[r2SCAN] CdPb₄S₄Te in I4/m, tetragonal: cell parameter a = 9.531 angstrom, lattice parameter c = 5.980 angstrom, ρ = 7.318 g/cm^3, ⟨dNN⟩ = 2.821 angstrom
[r2SCAN] AlIn₂P₂Sb in P3m1, trigonal: cell parameter a = 4.211 angstrom, lattice parameter c = 10.47 angstrom, ρ = 4.547 g/cm^3, ⟨dNN⟩ = 2.555 angstrom
[r2SCAN] B₂AsN in P4̄m2, tetragonal, at a pressure of 2 GPa: cell parameter a = 2.978 angstrom, lattice parameter c = 4.263 angstrom, ρ = 4.856 g/cm^3, ⟨dNN⟩ = 1.776 angstrom, shortest center-to-vertex distance in the B coordination polyhedron = 1.712 angstrom, longest B–X distance (X = first-shell neighbor) = 1.712 angstrom
[r²SCAN+D3(BJ)] W₄Se₅Te₃ in Cm, monoclinic, substitutional P on the Se site (site 2 of 5), 10% P doping: cell parameter a = 27.51 angstrom, b lattice parameter = 3.393 angstrom, lattice parameter c = 5.847 angstrom, avg. dopant–NN distance (3 neighbors) = 2.385 angstrom, change in average atomic volume = -0.665 %
[B3LYP] Sr2YNbO6 in P21/c: cell parameter a = 5.838 angstrom, b lattice parameter = 5.928 angstrom, lattice parameter c = 10.130 angstrom, lattice parameter β = 125.00 °
[revPBE] YbKSiS₄ in P2₁, monoclinic: cell parameter a = 6.575 angstrom, b lattice parameter = 6.778 angstrom, lattice parameter c = 8.892 angstrom, lattice parameter β = 106.59 ° [lab value: a = 6.316, b = 6.557, c = 8.571 Å (single crystal, 298 K, single-crystal X-ray diffraction, on the paper's own axes)]
[r2SCAN] InRh₄NbMg₂ in P4/mmm, tetragonal, substitutional Ni on the Rh site, sublattice concentration 1/16: cell parameter a = 4.377 angstrom, lattice parameter c = 6.404 angstrom, avg. dopant–NN distance (14 neighbors) = 2.877 angstrom, change in average atomic volume = -0.384 %
[HSE06+D3] As2SSe2 in R-3m: cell parameter a = 3.689 angstrom, lattice parameter c = 27.84 angstrom, ρ = 5.162 g/cm^3, ⟨dNN⟩ = 2.601 angstrom
[r2SCAN] tungsten dinitride in Fd3̄m, cubic: cell parameter a = 8.528 angstrom, ρ = 4.538 g/cm^3, ⟨dNN⟩ = 1.846 angstrom, shortest center-to-vertex distance in the W coordination polyhedron = 1.846 angstrom, longest W–X distance (X = first-shell neighbor) = 1.846 angstrom [lab value: WN2 (phase not stated): density = 7.7 g/cm³ (298 K)]
[HSE06] Heusler Mn2VAl in Fm-3m: cell parameter a = 6.236 angstrom [lab value: a = 5.875 Å (L21)]
[r²SCAN+D3(BJ)] SnTiS₃Se in Cm, monoclinic: cell parameter a = 13.36 angstrom, b lattice parameter = 3.575 angstrom, lattice parameter c = 6.315 angstrom, ρ = 4.242 g/cm^3, ⟨dNN⟩ = 2.493 angstrom, lattice angle β of the conventional cell = 117.5 °
[vdW-DF-cx] Heusler SnZrPd₂: cell parameter a = 6.556 angstrom [lab value: a = 6.561 Å (cubic MnCu2Al-type full Heusler, 300 K, powder XRD)]
[r2SCAN] AlGaCu₂O₄ in Pnnm, orthorhombic: cell parameter a = 5.043 angstrom, b lattice parameter = 11.36 angstrom, lattice parameter c = 2.903 angstrom, ρ = 5.746 g/cm^3, ⟨dNN⟩ = 1.876 angstrom
[r2SCAN] beryllium silicate in R3̄, rhombohedral: cell parameter a = 12.458 angstrom, lattice parameter c = 8.237 angstrom [lab value: a = 12.4, c = 8.24 Å (phenacite)]
[r²SCAN+D3(BJ)] TiSnSe4 in P2/c, Te substituting for Se (next to 2 Sn and 1 Ti), 12.5% Te: cell parameter a = 6.189 angstrom, b lattice parameter = 7.603 angstrom, lattice parameter c = 6.442 angstrom, avg. dopant–NN distance (3 neighbors) = 2.873 angstrom, change in average atomic volume = 3.184 %
[r2SCAN] wolframite-type scandium tantalate in P2/c, monoclinic, substitutional Lu on the Ta site, sublattice concentration 1/4: cell parameter a = 4.812 angstrom, b lattice parameter = 5.769 angstrom, lattice parameter c = 5.218 angstrom, avg. dopant–NN distance (6 neighbors) = 2.175 angstrom, change in average atomic volume = 3.679 %
[r2SCAN] iron monoboride in P6̄m2, hexagonal, +0.75% uniaxial deformation along [11̄00]: cell parameter a = 2.646 angstrom, lattice parameter c = 2.669 angstrom, ρ = 6.874 g/cm^3, ⟨dNN⟩ = 2.024 angstrom, shortest center-to-vertex distance in the B coordination polyhedron = 2.024 angstrom, longest B–X distance (X = first-shell neighbor) = 2.028 angstrom [lab value: unstrained FeB (Pnma): density = 6.75 g/cm³]
[r2SCAN] HgAg₂GeSSe₃ in Cm, monoclinic: cell parameter a = 8.244 angstrom, b lattice parameter = 8.299 angstrom, lattice parameter c = 7.237 angstrom, ρ = 6.152 g/cm^3, ⟨dNN⟩ = 2.410 angstrom, lattice angle β of the conventional cell = 124.3 °
[r2SCAN] Ag2ScGaSSe3 in P1: cell parameter a = 5.930 angstrom, b lattice parameter = 5.933 angstrom, lattice parameter c = 7.116 angstrom, ρ = 4.915 g/cm^3, ⟨dNN⟩ = 2.418 angstrom, shortest center-to-vertex distance in the Ag coordination polyhedron = 2.517 angstrom
[r2SCAN] ScNaS₂ in R3̄m, rhombohedral, substitutional Se on the S site, sublattice concentration 1/14: cell parameter a = 3.772 angstrom, lattice parameter c = 19.77 angstrom, avg. dopant–NN distance (6 neighbors) = 2.787 angstrom, change in average atomic volume = 1.018 %
[HSE06] Pb₂NaRbSb₂ in P3m1, trigonal: cell parameter a = 4.562 angstrom, lattice parameter c = 12.28 angstrom, ρ = 5.749 g/cm^3, ⟨dNN⟩ = 3.140 angstrom
[PBEsol] Rh₂MgCa₂ in Immm, orthorhombic: cell parameter a = 4.204 angstrom, b lattice parameter = 5.760 angstrom, lattice parameter c = 8.592 angstrom, ρ = 4.952 g/cm^3, ⟨dNN⟩ = 2.771 angstrom
[r2SCAN] VTi₂Si₃ in Amm2, orthorhombic, +1% biaxial strain parallel to (010): cell parameter a = 3.601 angstrom, b lattice parameter = 3.711 angstrom, lattice parameter c = 12.61 angstrom, ρ = 4.552 g/cm^3, ⟨dNN⟩ = 2.591 angstrom, shortest center-to-vertex distance in the V coordination polyhedron = 2.596 angstrom
[r2SCAN] Al₄Ga₃AgCa₂ in C222, orthorhombic, substitutional Ge on the Ga site (4-fold site), sublattice concentration 1/9: cell parameter a = 6.030 angstrom, b lattice parameter = 6.022 angstrom, lattice parameter c = 11.02 angstrom, avg. dopant–NN distance (4 neighbors) = 2.596 angstrom, change in average atomic volume = 0.239 %
[r2SCAN] NiCo₃As₃S₅ in R3, rhombohedral, substitutional Zn on the Co site, sublattice concentration 1/6: cell parameter a = 7.949 angstrom, lattice parameter c = 9.757 angstrom, avg. dopant–NN distance (6 neighbors) = 2.484 angstrom, change in average atomic volume = 3.639 %
[r2SCAN] 2H-silicon carbide, -0.75% biaxial strain parallel to (112̄0): cell parameter a = 3.059 angstrom, lattice parameter c = 5.009 angstrom, ρ = 3.265 g/cm^3, ⟨dNN⟩ = 1.872 angstrom, shortest center-to-vertex distance in the C coordination polyhedron = 1.872 angstrom, longest C–X distance (X = first-shell neighbor) = 1.885 angstrom [lab value: unstrained SiC (2H wurtzite, P63mc): density = 3.2 g/cm³ (single crystal, X-ray density, X-ray diffraction); unstrained SiC (α, wurtzite, P63mc): a = 3.081, c = 5.039 Å]
[r²SCANh] half-Heusler MnNiSb in F-43m: cell parameter a = 5.901 angstrom [lab value: a = 5.922 Å (C1_b)]
[r2SCAN] Bi₂FeNb₆ in P6̄2m, hexagonal, -1.5% biaxial strain parallel to (112̄0): cell parameter a = 7.477 angstrom, lattice parameter c = 3.422 angstrom, ρ = 10.17 g/cm^3, ⟨dNN⟩ = 2.689 angstrom, longest Nb–X distance (X = first-shell neighbor) = 3.621 angstrom, perpendicular strain ε⊥ along the (112̄0) normal = 1.934 %
[r2SCAN] Ga₄PAsSb₂ in R3m, rhombohedral, at a pressure of 3 GPa: cell parameter a = 4.077 angstrom, lattice parameter c = 40.09 angstrom, ρ = 5.425 g/cm^3, ⟨dNN⟩ = 2.440 angstrom, shortest center-to-vertex distance in the Sb coordination polyhedron = 2.548 angstrom, longest Sb–X distance (X = first-shell neighbor) = 2.614 angstrom
[HSE06] SnPb₄STe₄ in I4/mmm, tetragonal, -1.6% uniaxial deformation along [001]: cell parameter a = 4.539 angstrom, lattice parameter c = 31.34 angstrom, ρ = 7.663 g/cm^3, ⟨dNN⟩ = 3.065 angstrom, shortest center-to-vertex distance in the Sn coordination polyhedron = 3.078 angstrom, longest Sn–X distance (X = first-shell neighbor) = 3.210 angstrom
[r2SCAN] Cu₂NaKS₂ in Cm, monoclinic: cell parameter a = 7.876 angstrom, b lattice parameter = 17.79 angstrom, lattice parameter c = 3.912 angstrom, ρ = 3.537 g/cm^3, ⟨dNN⟩ = 2.527 angstrom
[HSE06] Pd₃Na₂O₄ in Immm, orthorhombic, +2% uniaxial deformation along [001]: cell parameter a = 3.034 angstrom, b lattice parameter = 5.434 angstrom, lattice parameter c = 13.54 angstrom, ρ = 6.386 g/cm^3, ⟨dNN⟩ = 2.102 angstrom, shortest center-to-vertex distance in the Na coordination polyhedron = 2.353 angstrom [lab value: unstrained Pd3Na2O4 (orthorhombic, Immm): density = 6.5 g/cm³ (X-ray density, X-ray diffraction)]